Simulation summary

Tm2YScO6 (#2) was studied in DFT-PBE, where its formation energy equals -3.61 eV per atom. ThHSe (#129) was studied in r2SCAN+rVV10, where its solar absorptance α_s (flat surface) equals 59 %, its −ε′/ε″ (1064 nm) equals 0.87, its reflectivity R(λ = 1064 nm) equals 62 %, its daylight transmittance at a film thickness of 10 nm equals 73 %, its polarised reflectance contrast ΔR at 1064 nm equals 20 points and its principal plasma energy ratio ħω_p,mid/ħω_p,max equals 1. KMgN (P4/nmm) was studied in r2SCAN+rVV10, where its magnetic moment per atom equals 0.00 μB/atom. Ba2HoTaO6 (I4/m) was studied in hybrid DFT (HSE06), where its formation energy equals -3.30 eV per atom. CrMnO4 (#11) (+1.6% uniaxial strain along [001], other dimensions held) was studied in MACE-MPA-0 (machine-learned potential), where its strain energy per atom equals 1.927 meV per atom and its uniaxial normal stress (compression negative) equals 3.545 GPa. Within PBE0, RbBiF6 (R-3) is found to have a formation energy of -2.27 eV per atom. Experimentally, UPt (Cmcm) has a volume of 21.93 Å³/atom (diffraction). Within DFT (r2SCAN), UPt (#63) is found to have a volume of 22.9 Å^3/atom. Within DFT-PBEsol, YNiC2 (#38) is found to have a N(E) within ~0.2 eV of E_F of 0.312 states/eV per atom, an average electron speed at the Fermi level of 3.581 10⁵ m/s, a direction-averaged Drude plasma frequency of 3.115 eV and a mean ρ_0 × λ over crystal directions of 20.71 10⁻¹⁶ Ω m². Ru2HfIn (#225) was studied in DFT (r2SCAN), where its magnetic moment per atom equals 0.00 μB/atom. In2PSBr (#156) was studied in r2SCAN+rVV10, averaged at 300 K, where its average hole effective mass equals 1.02 m0. As measured, SrTe (Fm-3m) has a smallest direct gap of 3.6 eV (optical spectroscopy). rock-salt SrTe was studied in DFT-PBEsol, where its computed lowest direct band-gap energy E_dir equals 2.289 eV. Within DFT-PBEsol, a neutral missing S atom in Zn2SSe (#160) (28-atom cell) is found to have a mean outward displacement of first-shell atoms from the defect site of -0.094 angstrom and a displacement d_max of the most displaced host atom of 0.710 angstrom. In the lab, CaTe3O8 (C2/c) shows a volume of 13.37 Å³/atom (diffraction). CaTe3O8 (C2/c) was studied in DFT (r2SCAN), where its volume equals 13.5 Å^3/atom. As measured, MnV2O4 (spinel, Fd-3m) has a saturation moment per atom of 0.3 μB. tetragonal MnV2O4 (#88) was studied in r2SCAN+U, where its magnetic moment per atom equals 0.14 μB/atom. When Li3Sb (P63/mmc) is measured, the band gap is 1.0 eV (hexagonal, n-type photocathode). Within hybrid DFT (HSE06), alpha-Li3Sb is found to have a computed VBM–CBM gap of 0.95 eV. L12 Ni3Si was studied in DFT (r2SCAN), where its volume equals 10.4 Å^3/atom. Within DFT-PBE, TlNi2S3 (#164) is found to have a crystal density of 5.72 g/cm³, a signed distance to the hull of all other phases (positive above) of -18 meV per atom and a crystal binding energy relative to isolated atoms of 3.84 eV per atom. Ni5O8 (C2/m) was studied in DFT (r2SCAN), where its magnetic moment per atom equals 0.00 μB/atom. CsICl2 (R-3m) was studied in DFT (r2SCAN), where its principal component of the electric field gradient at the iodine nucleus equals 177.62 10²¹ V/m², its η_Q(I) equals 0.00 and its ¹²⁷I NQR frequency ν_2 (±3/2 ↔ ±5/2) equals 886.4 MHz. Within DFT (r2SCAN), Na5Ni3O8 (C2/m) is found to have a formation energy of -1.35 eV per atom. Within DFT (r2SCAN), AuSb4 (#166) is found to have a volume of 27.5 Å^3/atom. Within DFT (r2SCAN), GdTi2B6 (P6/mmm) is found to have a formation energy of -0.90 eV per atom. Ni2Pt4GeSi5 (#6) was studied in DFT (LDA), where its computed VBM–CBM gap equals 0.00 eV. MgNiP2S6 (#12) was studied in r2SCAN+rVV10, where its magnetic moment per atom equals 0.00 μB/atom. scheelite LuCrO4 was studied in DFT (r2SCAN), where its computed VBM–CBM gap equals 0.28 eV. Within DFT (r2SCAN), PbCu(OH)4 (#1) is found to have a volume of 10.9 Å^3/atom. Within Stillinger-Weber (force field), Zn2STe (#160) (+1.5% uniaxial strain along [0001]) is found to have a volume of 24.5 Å^3/atom. A two-dimensional crystal of α-MoO3 (1 layer) was studied in rev-vdW-DF2, where its cleavage energy E_cl equals 0.28 J/m². Within HSE06@PBE, AlBP2 (P3m1) (-1% biaxial strain in the (11-20) plane) is found to have a computed VBM–CBM gap of 0.97 eV. ScAlC (#63) was studied in phonons alone in PBEsol, at 300 K, where its electron mean free path at room temperature equals 23.8 nm. Within DFT-PBEsol, Sc4Zr4Pt7Cu (#123) is found to have a formation energy of -0.98 eV per atom. LiMnTiO4 (#15) was studied in PBEsol+DMFT at 600 K, where its magnetic-ion contribution to the states at the poorer edge of the DMFT gap (0 if there is no gap or a wide band sets it) equals 16 % and its DMFT average long-lived local moment per Mn atom equals 3.9 μB.